DFT results

formula  symmetry  case  method  remark  atomic volume [Å³ per atom]  expt.
AuPt6Zn  P4/mmm, #123  -  DFT (r2SCAN)  -  15.3  -
GaNb  Cmcm, #63  -  SevenNet-0 (machine-learned potential)  -  16.7  -
BHf6Sb2  P-62m, #189  -  DFT (r2SCAN)  -  19.7  -
Re5Ga  Cmmm  -  DFT-PBEsol  -  14.5  -
Nb2Pd6Pt  C2/m, #12  -  DFT (r2SCAN)  -  15.4  -
YZr2  Cmcm, #63  -  DFT (r2SCAN)  -  26.2  -
AsCa2Ir3  R-3m, #166  -  hybrid DFT (HSE06)  -  17.6  -
In5RuY  P4/mmm, #123  -  DFT (r2SCAN)  -  22.9  -
Au3Pd4Zn  P4/mmm, #123  -  DFT (r2SCAN)  -  15.8  -
Mg3Sc2Zn3  Pm, #6  -  DFT (r2SCAN)  -  18.9  -
CoH6Mg2  Cm, #8  -  DFT (r2SCAN)  -  8.8  -
hexagonal perovskite Ba3LaO9Ru2  -  -  DFT (r2SCAN)  -  15.5  -
CoGe3La  I4mm, #107  -  PET-OMAD-S (machine-learned potential)  -  18.0  volume = 18.67 Å³/atom (diffraction)
As6Ga8PSb  R3m, #160  -  PET-OMat-S (machine-learned potential)  -  24.2  -
InIrRhZn  P-43m, #215  -  MACE-MPA-0 (machine-learned potential)  -  15.5  -
NbSi10W4  I4/mmm, #139  -  DFT (r2SCAN)  -  13.6  -
AlInS3Se3Zn3  P1, #1  -  PET-OMat-S (machine-learned potential)  -  24.0  -
Al4Ga3InLa2  Amm2, #38  uniaxial strain ε = +1.6% along [001]  SevenNet-l3i5 (machine-learned potential)  -  21.7  -
Bi4Pd15V  P4/mmm, #123  -  DFT (r2SCAN)  -  16.7  -
YBiNi2O6  R3  -  r2SCAN+U  -  12.0  -
Cs2AgNbTe4  C2  -  r2SCAN+rVV10  -  40.1  -
Ag2InZn  Cmmm, #65  -  DFT (r2SCAN)  -  17.9  -
O19Ru4Sr7  C2/m, #12  -  DFT (r2SCAN)  -  12.8  -
Tl2CdTiO4  Pmn21  -  r2SCAN+rVV10  -  18.6  -
Li3Fe2(PO4)3  P21/c  -  r2SCAN+U  -  11.1  Li3Fe2(PO4)3 (R-3): volume = 11.21 Å³/atom (diffraction)
AgMnO2  C2/m, #12  -  DFT-PBEsol  not the ground state  12.2  -
MgRh2Ta  I4/mmm, #139  -  DFT-PBEsol  -  15.0  -
Ca3Ga3N5  P-1, #2  -  DFT (r2SCAN)  -  13.8  -
C22H10Cl6  P-1, #2  -  r2SCAN+rVV10  -  12.1  -
Ge2SbSn  Imma, #74  -  DFT (r2SCAN)  -  29.3  -
Cu2O4Zn  I41/a, #88  -  DFT (LDA)  -  9.2  -
indium vanadate (InVO4)  I41/a, #88  -  PET-OMAD-S+D3(BJ) (machine-learned potential)  -  10.7  InVO4 (Cmcm): volume = 13.53 Å³/atom (diffraction)